First-principles data

HSE06 hybrid DFT run on zircon-type LuVO4 [I41/amd] finished: calculated band gap = 4.45 eV [measured: band gap 3.79 eV (normal-incidence reflectance maximum)]